Hydrogen has an ionization energy of 13.60 eV.

Helium's ionization energy is 24.59 eV.

What is the ionization energy of lithium? It is 5.39 eV.

The measured ionization energy of beryllium is 9.32 eV.